Computed values

Q: What does DFT (PBEsol) give for the indium gallium aluminum nitride InGa<sub>3</sub>Al<sub>2</sub>N<sub>6</sub> [C222, No. 21]?
A: The volume per atom is 11.7 Å³/atom.

Q: What does r2SCAN+rVV10 give for bcc Cs(100) on a face-centered cubic Pt(100) substrate?
A: The W<sub>sep</sub> is 1.78 J/m2, the shortest film–substrate distance is 3.05 Å and the Φ(Cs) − Φ(Pt) is -3.79 eV.

Q: What does HSE06+SOC give for electron carriers in Bi<sub>2</sub>Cu<sub>2</sub>O<sub>2</sub>SeS [P4mm, No. 99]?
A: The peak τ-scaled power factor σS²/τ at room temperature is 7.3 ×10¹⁰ W/(m K² s), the peak τ-scaled power factor σS²/τ at 600 K is 25 ×10¹⁰ W/(m K² s) and the peak τ-scaled power factor σS²/τ at 900 K is 47 ×10¹⁰ W/(m K² s).

Q: What does r2SCAN meta-GGA give for the Au-Cu-Sn compound AuCuSn<sub>2</sub> [P-1, No. 2]?
A: The a-axis length is 4.266 Å, the length of lattice vector b is 5.267 Å and the c lattice constant is 11.28 Å.

Task: estimate the DD-RSH-CAM result for Ge on Mg's site in ilmenite-type MgGeO3 [R-3] (remark: further charges may be stable).
Answer: transition level (2+/0) above E<sub>v</sub> 5.28 eV and transition level (2+/0) below E<sub>c</sub> 2.40 eV

Task: estimate the r2SCAN meta-GGA result for InHf4N3 [P63/mmc].
Answer: ratio of absorption cross-section to particle volume for a small sphere suspended in water at wavelengths of 400 to 700 nm 17 μm²/μm³ and ratio of absorption cross-section to particle volume for a small sphere suspended in water at wavelengths of 700 to 1350 nm 3.5 μm²/μm³

Measurements on Ni(IO3)2·4H2O (P21/c) find a volume of 10.75 Å³/atom (diffraction).
Task: estimate the r2SCAN+rVV10 result for Ni(IO<sub>3</sub>)<sub>2</sub>·4H<sub>2</sub>O [P2<sub>1</sub>/c, No. 14].
Answer: volume per atom 10.2 Å³/atom

Experimentally, Cr2S3 (R-3) has a density of 3.77 g/cm³ (rhombohedral). Experimentally, Cr2S3 (phase not stated) has a cohesive energy of 4.05 eV per atom (heats of formation).
Task: estimate the r2SCAN meta-GGA result for rhombohedral chromium(III) sulfide.
Answer: mass per unit volume 3.86 g/cc, decomposition energy (negative if stable) -52 meV/atom and atomization energy per atom 4.21 eV atom⁻¹

Q: What does r2SCAN+rVV10 give for tetragonal InGaAs<sub>2</sub>(100) [zincblende (110)] on a polar orthorhombic ZrO<sub>2</sub>(110) substrate?
A: The W<sub>sep</sub> is 0.78 J/m2, the shortest film–substrate distance is 1.83 Å and the interface dipole Δ is 1.16 eV.

In experiments on Ti2S (Pnnm), the density is 4.8 g/cm³.
Task: estimate the r2SCAN meta-GGA result for the titanium sulfide Ti<sub>2</sub>S [P-62m, No. 189].
Answer: mass per unit volume 4.99 g/cc, decomposition energy (negative if stable) 158 meV/atom, atomization energy per atom 5.16 eV atom⁻¹ and DOS at the Fermi level 0.94 per eV per atom

Task: estimate the r2SCAN+rVV10 result for the barium manganese selenide Ba<sub>2</sub>MnSe<sub>3</sub> [Cmcm, No. 63] (remark: elastically unstable).
Answer: second-order elastic constant C<sub>44</sub> -2.3 GPa, second-order elastic constant C<sub>55</sub> 23.7 GPa and second-order elastic constant C<sub>66</sub> 26.2 GPa

Task: estimate the r2SCAN+rVV10 result for C8H12N2O8Zn [P21/c].
Answer: VB1–VB2 splitting 0.00 eV

Task: estimate the HSE06+SOC result for electron carriers in BiCuP<sub>2</sub>Se<sub>6</sub> [R-3, No. 148].
Answer: absolute Seebeck coefficient S(T = 300 K) at doping level N = 1e+18 cm⁻³ -442 μV/K, absolute Seebeck coefficient S(T = 300 K) at doping level N = 1e+19 cm⁻³ -265 μV/K, absolute Seebeck coefficient S(T = 300 K) at doping level N = 1e+20 cm⁻³ -151 μV/K and absolute Seebeck coefficient S(T = 300 K) at doping level N = 1e+21 cm⁻³ -38 μV/K

Q: What does r2SCAN meta-GGA give for the Ca-Pd-Bi compound CaPdBi [Pnma, No. 62]?
A: The second-order elastic constant C<sub>11</sub> is 84.3 GPa, the second-order elastic constant C<sub>12</sub> is 35.6 GPa, the second-order elastic constant C<sub>13</sub> is 42.0 GPa, the second-order elastic constant C<sub>22</sub> is 119 GPa, the second-order elastic constant C<sub>23</sub> is 69.1 GPa and the second-order elastic constant C<sub>33</sub> is 115 GPa.

Task: estimate the PET-OMat-S (machine-learned potential) result for Mg2LaYZn4In2 [C222].
Answer: incompressibility 57 GPa

Q: What does r2SCAN meta-GGA give for the Ti-Nb-Ga compound Ti<sub>2</sub>NbGa<sub>3</sub> [Cmmm, No. 65]?
A: The interband part of Im ε(ω) at a photon energy of 0.5 eV is 53, the interband part of Im ε(ω) at a photon energy of 0.75 eV is 39, the interband part of Im ε(ω) at a photon energy of 1 eV is 32, the interband part of Im ε(ω) at a photon energy of 1.25 eV is 24, the interband part of Im ε(ω) at a photon energy of 1.5 eV is 19 and the interband part of Im ε(ω) at a photon energy of 2 eV is 17.

Task: estimate the HSE06 hybrid DFT result for Ba4InP4 [P42/nmc].
Answer: theoretical VBM–CBM gap 0.00 eV

Task: estimate the r2SCAN meta-GGA result for L12 Ni<sub>3</sub>Ge.
Answer: unscreened plasma frequency 1.91 eV, RMS Fermi velocity 1.63 ×10⁵ m/s and resistivity–mean free path product (ρλ) 25.3 ×10⁻¹⁶ Ω m²

Q: What does r2SCAN meta-GGA give for amorphous Fe51Co36Nb13 (remark: a learned potential made the glass; some cells are partly ordered)?
A: The harmonic heat capacity at 500 K is 0.392 J g⁻¹ K⁻¹ and the harmonic heat capacity at 600 K is 0.395 J g⁻¹ K⁻¹.

Task: estimate the r2SCAN+SOC result for hole carriers in As<sub>4</sub>Se<sub>3</sub> (tetraarsenic triselenide) [R-3m, No. 166] (remark: The undoped crystal's own electrons and holes change the coefficient by 10 μV/K or more up to 10¹⁹ per cm³ at 300 K, up to 10²⁰ at 600 K and up to 10²⁰ at 900 K, and the second set's often at heavier doping and lower temperature too. Those values, of which some even have their sign reversed, hang on the gap, and on giving electrons and holes the same relaxation time. r2SCAN usually makes a gap too narrow. HSE06 gives these bands a gap of 0.14 eV).
Answer: absolute Seebeck coefficient S(T = 300 K) at doping level N = 1e+18 cm⁻³ 46 μV/K, absolute Seebeck coefficient S(T = 300 K) at doping level N = 1e+19 cm⁻³ 155 μV/K and absolute Seebeck coefficient S(T = 300 K) at doping level N = 1e+20 cm⁻³ 68 μV/K

Q: What does r2SCAN+rVV10 with HSE06 band edges give for the Tm<sub>Hg</sub> defect in mercury cadmium telluride HgCd<sub>3</sub>Te<sub>4</sub> [P-4m2, No. 115] (growth conditions most conducive to defect formation)?
A: The E<sub>form</sub> at the VBM (q = +1) is 0.34 eV and the E<sub>form</sub> at the VBM (q = 0) is 1.44 eV.

Task: estimate the r2SCAN+rVV10 result for tetragonal TlAlF<sub>4</sub>(001) on a hexagonal AlN(11-20) substrate.
Answer: W<sub>sep</sub> 0.42 J/m2, shortest film–substrate distance 2.56 Å and interface dipole Δ -0.50 eV

Q: What does r2SCAN+rVV10 give for the yttrium hafnium antimonide Y<sub>3</sub>HfSb<sub>4</sub> [P2/c, No. 13]?
A: The Y 4d projected DOS at the Fermi level (states/eV per Y atom) is 0.33, the Hf 5d projected DOS at the Fermi level (states/eV per Hf atom) is 0.69, the Sb 5s projected DOS at the Fermi level (states/eV per Sb atom) is 0.003 and the Sb 5p projected DOS at the Fermi level (states/eV per Sb atom) is 0.090.

Task: estimate the r2SCAN+U result for ilmenite-type MnGeO3 [R-3].
Answer: theoretical lowest direct bandgap 2.68 eV

Task: estimate the MACE-MPA-0 (machine-learned potential) result for the Zr-Cd-Ga compound Zr<sub>4</sub>CdGa [I422, No. 97] (under uniaxial strain of -2% in the [110] direction).
Answer: wavenumber of the lowest-lying optical phonon at the Brillouin zone centre (negative if imaginary) 50.80 cm⁻¹

Task: estimate the r2SCAN meta-GGA result for SnPo [P213].
Answer: net magnetization 0.00 Bohr magnetons per atom

Q: What does r2SCAN meta-GGA give for the silver zirconium fluoride AgZrF<sub>5</sub> [Immm, No. 71]?
A: The electron effective mass along the c axis is 0.64 m_e, the effective electron mass in the a direction is 0.72 m_e and the effective electron mass in the b direction is 0.74 m_e.

Q: What does r2SCAN+rVV10 shifted to the HSE06 gap give for the francium sodium terbium bromide Fr<sub>2</sub>NaTbBr<sub>6</sub> [Fm-3m, No. 225]?
A: The E<sub>onset</sub> (direct absorption, α = 10/μm) is 5.82 eV, the absorption coefficient at 589 nm from direct transitions is 0.00 per μm and the η<sub>max</sub> of an ideal 0.5 μm thick solar cell (direct transitions only) is 0.0 %.

Q: What does AM05 give for CoGaAl2 [Cmcm] (remark: doubtful: it includes the strain energy of another functional's geometry)?
A: The formation energy from the elements is -0.32 eV atom⁻¹.

Task: estimate the r2SCAN meta-GGA result for the yttrium ruthenium iridium boride Y<sub>2</sub>Ru<sub>2</sub>Ir<sub>3</sub>B<sub>4</sub> [Fmmm, No. 69].
Answer: interband part of Im ε(ω) at a photon energy of 0.5 eV 43, interband part of Im ε(ω) at a photon energy of 0.75 eV 44, interband part of Im ε(ω) at a photon energy of 1 eV 32, interband part of Im ε(ω) at a photon energy of 1.25 eV 26, interband part of Im ε(ω) at a photon energy of 1.5 eV 19 and interband part of Im ε(ω) at a photon energy of 2 eV 19

Q: What does r2SCAN with HSE06 band edges give for F on O's site in AgI3O8 [Pnc2] (site 4c at 0.08 0.25 0.41)?
A: The transition level (+/-) above E<sub>v</sub> is 1.91 eV and the transition level (+/-) below E<sub>c</sub> is 1.82 eV.

Task: estimate the r2SCAN meta-GGA result for Sr<sub>2</sub>AgSbO<sub>6</sub> [P2<sub>1</sub>/c, No. 14] (for T = 300 K).
Answer: a-axis κ<sub>ph</sub> within one 100 nm crystallite 4.0 W/mK, lattice thermal conductivity along the b axis within a single 100 nm grain 3.5 W/mK and κ<sub>L</sub> ∥ c (within one 100 nm grain) 2.9 W/mK